With PET-MAD, harmonic (on a structure that the potential relaxed and DFT didn't), we obtain for RaCd2As2 (I4/mmm) an ω_upper/ω_lower of the lowest phonon gap (MLIP, 1 if none) of 1.15, a vibrational zero-point energy calculated with a machine learning force field of 17.3 meV per atom, a vibrational contribution to the entropy at T = 298 K (ML potential) of 245.0 J/(mol K) and a harmonic vibrational heat capacity at T = 298 K using a machine-learning force field (MLFF) of 122.0 J/(mol K).
Calculations on AlB2-type hafnium diboride (HfB2) (P6/mmm) with PBEsol yield a frequency of the lowest Γ-point optical mode (negative values denote imaginary frequencies) of 451.3 cm⁻¹, an αV/3 (300 K) of 4.694 ppm/°C, an α⊥c(300 K) of 3.944 ppm/°C, an αc at 300 K of 6.194 ppm/°C, a heat-capacity-weighted average of the mode Grüneisen parameters at 300 K of 1.367 and a heat capacity at 300 K under constant pressure of 48.30 J/(mol K). Experiment gives it a linear thermal expansion coefficient of 5.7 10⁻⁶/K, a linear thermal expansion coefficient of 6.39 10⁻⁶/K (polycrystal, in the basal plane, 298 to 1023 K, high-temperature X-ray diffraction), a linear thermal expansion coefficient of 6 10⁻⁶/K (along c, 300 K, high-temperature X-ray powder diffraction) and a heat capacity of 11.89 cal/(mol K) (293 K).
With a learned potential, quasi-harmonic to first order, at constant pressure, on a structure that the potential relaxed and DFT didn't, we obtain for ZnCoO2 (R-3m) a heat capacity at constant pressure at 300 K by a learned potential of 85.6 J/(mol K).
Calculations on zirconium nitride iodide (ZrNI) (P2₁/m) with PET-MAD, harmonic (on a structure that the potential relaxed and DFT didn't) yield an ω_upper/ω_lower of the lowest phonon gap (MLIP, 1 if none) of 1.13, a vibrational zero-point energy calculated with a machine learning force field of 49.8 meV per atom, a vibrational contribution to the entropy at T = 298 K (ML potential) of 92.4 J/(mol K) and a harmonic vibrational heat capacity at T = 298 K using a machine-learning force field (MLFF) of 62.4 J/(mol K).
With a learned potential, harmonic, on a structure that the potential relaxed and DFT didn't, we obtain for LiBH4 (P213) an ω_upper/ω_lower of the lowest phonon gap (MLIP, 1 if none) of 1.04, a vibrational zero-point energy calculated with a machine learning force field of 187.9 meV per atom and a vibrational contribution to the entropy at T = 298 K (ML potential) of 76.2 J/(mol K). As measured, LiBH4 (Pnma) has a standard entropy of 75.9 J/(mol K) (298 K).
With r2SCAN, quasi-harmonic to first order, at constant pressure, we obtain for KNbS2 (P63/mmc) a r2SCAN-calculated heat capacity Cp at 300 K of 90.0 J/(mol K).
With PBEsol, quasi-harmonic to first order, at constant pressure, with the electrons' part, if any, we obtain for Nb₅Ga₄ (P6₃/mcm) a heat capacity at constant pressure at 300 K by PBEsol of 215.1 J/(mol K).
Calculations on MgZn2-type YTc₂ (at: M) with PET-OMAD, harmonic, at constant volume, on a structure that the potential relaxed and DFT didn't yield a harmonic vibrational heat capacity at T = 298 K using a machine-learning force field (MLFF) of 71.4 J/(mol K).
With PBEsol, quasi-harmonic to first order, at constant pressure, with the electrons' part, if any, we obtain for Ca₄MgRh₆Sb₆ (Im3̄m) a heat capacity at constant pressure at 300 K by PBEsol of 413 J/(mol K).
Calculations on CaBe2As2 (P-3m1) with PET-OMAD-S (machine-learned potential) yield an entropy at 298.15 K of 120.90 J/(mol K).
With a learned potential, harmonic, on a structure that the potential relaxed and DFT didn't, we obtain for ZrTa₂H₆ (I4/mmm) (element: H) an ω_upper/ω_lower of the lowest phonon gap (MLIP, 1 if none) of 4.78, a vibrational zero-point energy calculated with a machine learning force field of 167.8 meV per atom, a vibrational contribution to the entropy at T = 298 K (ML potential) of 113.4 J/(mol K), a H-projected average phonon frequency ⟨ω⟩ (ML potential) of 1281 cm⁻¹ and a 1D u_rms (H, 298 K, ML potential) of 0.127 Å.
With PET-OMAD-S (machine-learned potential), we obtain for defect chalcopyrite CdAl2Se4 (I-4) a frequency of the lowest Γ-point optical mode (negative values denote imaginary frequencies) of 63.44 cm⁻¹, an αV/3 (300 K) of 8.149 ppm/°C, a heat-capacity-weighted average of the mode Grüneisen parameters at 300 K of 0.578, a heat capacity at 300 K under constant pressure of 161.35 J/(mol K) and an entropy at 298.15 K of 245.14 J/(mol K).
With PBEsol, quasi-harmonic to first order, at constant pressure, with the electrons' part, if any, we obtain for rocksalt neodymium monosulfide (NdS) a heat capacity at constant pressure at 300 K by PBEsol of 47.8 J/(mol K). Experiment gives it a heat capacity of 11.454 cal/(mol K) (293 K).
With r2SCAN, harmonic, we obtain for Zn2(PO4)(OH) (P-1) a phonon entropy at 298 K calculated with r2SCAN of 151.2 J/(mol K), a lowest r2SCAN vibrational frequency among modes that double the unit cell (negative for an imaginary mode) of 41 cm⁻¹, a highest q = 0 phonon frequency from the analytic part of the r2SCAN dynamical matrix of 3635 cm⁻¹, an average phonon frequency (r2SCAN) of 579 cm⁻¹, a vibrational zero-point energy at the r²SCAN level of 107.6 meV per atom and a most negative vibrational frequency with the r2SCAN meta-GGA (0 if all frequencies are real) of 0 cm⁻¹. Experimentally, Zn2(PO4)(OH) (P-1) has a highest zone-centre phonon of 3446 cm⁻¹ (Raman spectroscopy).
Calculations on K (Im-3m) (at 6 GPa) with PBE yield a heat capacity at 300 K under constant pressure of 25.17 J/(mol K) and an entropy at 298.15 K of 49.78 J/(mol K). As measured, K (bcc, Im-3m) at ambient pressure has a heat capacity of 29.4 J/(mol K) (298 K) and a standard entropy of 64.68 J/(mol K) (298 K).
With a learned potential, harmonic, on a structure that the potential relaxed and DFT didn't, we obtain for TlAl₂TeBr₅ (Pm) an ω_upper/ω_lower of the lowest phonon gap (MLIP, 1 if none) of 1.41, a vibrational zero-point energy calculated with a machine learning force field of 26.4 meV per atom and a vibrational contribution to the entropy at T = 298 K (ML potential) of 412.2 J/(mol K).